Calculations on Ag2 Ga1 Rh1 [P4/mmm] with PET-MAD-S 1.6 (machine-learned potential) (remark: without LO-TO splitting) yield a top optical phonon of 213 cm-1. Calculations on Hf2 O6 Ti1 [Pbcn] with r2SCAN meta-GGA (remark: without LO-TO splitting) yield a top optical phonon of 820 cm-1. Calculations on Au2 Zn1 [Cmc21] with DFT (PBEsol) (remark: without LO-TO splitting) yield a top optical phonon of 200 cm-1. Calculations on C1 Hf3 N3 Zr1 [Pm-3m] with MACE-MPA-0 (machine-learned potential) (remark: without LO-TO splitting) yield a top optical phonon of 495 cm-1. With r2SCAN meta-GGA, we obtain for Al2 Mg1 N4 Si1 [P21] (remark: without LO-TO splitting) a top optical phonon of 881 cm-1. Calculations on Mg1 O6 Sr2 U1 [Fm-3m] with CHGNet 0.3.0 (machine-learned potential) (remark: without LO-TO splitting) yield a top optical phonon of 772 cm-1. Calculations on C1 Ge1 Si2 [P63mc] with DFT (PBEsol) (remark: without LO-TO splitting) yield a top optical phonon of 712 cm-1. With r2SCAN meta-GGA, we obtain for Au3 O4 [P21/c] (remark: without LO-TO splitting) a top optical phonon of 584 cm-1. With PET-OMat-S (machine-learned potential), we obtain for Cd1 Mg5 Sn2 Zn4 [I4/mmm] ((001) biaxial strain, ε∥ = +2.4%, ε⊥ = 0) (remark: without LO-TO splitting) a top optical phonon of 209 cm-1. Calculations on Al4 Ga2 Y1 Zn1 [P4/mmm] with MACE-MPA-0 (machine-learned potential) (remark: without LO-TO splitting) yield a top optical phonon of 282 cm-1. Calculations on Na2 Sb1 Se4 Tl1 [I-42m] (lattice parameters set to Na2TlPSe4 values) with DFT (PBEsol) (remark: without LO-TO splitting) yield a top optical phonon of 254 cm-1. With r2SCAN meta-GGA, we obtain for Ni3 S1 [Cmcm] (+3% equibiaxial strain in (001)) (remark: without LO-TO splitting) a top optical phonon of 416 cm-1. Calculations on Cd2 S5 Te3 Zn6 [P3m1] with Stillinger-Weber (force field) (remark: without LO-TO splitting) yield a top optical phonon of 440 cm-1. With PET-OMat-S (machine-learned potential), we obtain for Hf1 In1 Pt1 Rh1 [I-4m2] (remark: without LO-TO splitting) a top optical phonon of 176 cm-1. Calculations on Pb6STe5 [C2/m] with MACE-MPA-0 (machine-learned potential) (remark: without LO-TO splitting) yield a top optical phonon of 180 cm-1. Calculations on In1 Ir1 Li1 Nb1 [F-43m] with BEEF-vdW (remark: without LO-TO splitting) yield a top optical phonon of 450 cm-1. With r2SCAN meta-GGA, we obtain for O6 Rh1 Sr1 Te1 [P-31c] (remark: without LO-TO splitting) a top optical phonon of 700 cm-1. Calculations on Ba1 Nb2 O11 P2 [R-3c] with r2SCAN meta-GGA (remark: without LO-TO splitting) yield a top optical phonon of 1191 cm-1. Calculations on Nb [Fddd] (at 6 GPa) with HSE06 hybrid DFT (remark: without LO-TO splitting) yield a top optical phonon of 241 cm-1. Calculations on Nb2 O4 Sr1 [Pbcm] with HSE06 hybrid DFT (remark: without LO-TO splitting) yield a top optical phonon of 719 cm-1. Calculations on Hf1 S8 V2 W1 [Pmm2] with rVV10 (remark: without LO-TO splitting) yield a top optical phonon of 382 cm-1. Calculations on Ag3 Ba1 Sb2 [C2/m] with DFT (PBEsol) (remark: without LO-TO splitting) yield a top optical phonon of 162 cm-1. As measured, MgAl2O4 (cubic spinel, Fd-3m) has a highest zone-centre phonon of 782 cm⁻¹ (single crystal, Raman spectroscopy). Calculations on calcium titanate-type MgAl2O4 with r2SCAN meta-GGA (remark: without LO-TO splitting) yield a top optical phonon of 807 cm-1. Calculations on ordered MgBr0.5I1.5 [Pm] (uniaxially strained by +3% along [010], zero transverse strain) with DFT-LDA (remark: without LO-TO splitting) yield a top optical phonon of 270 cm-1.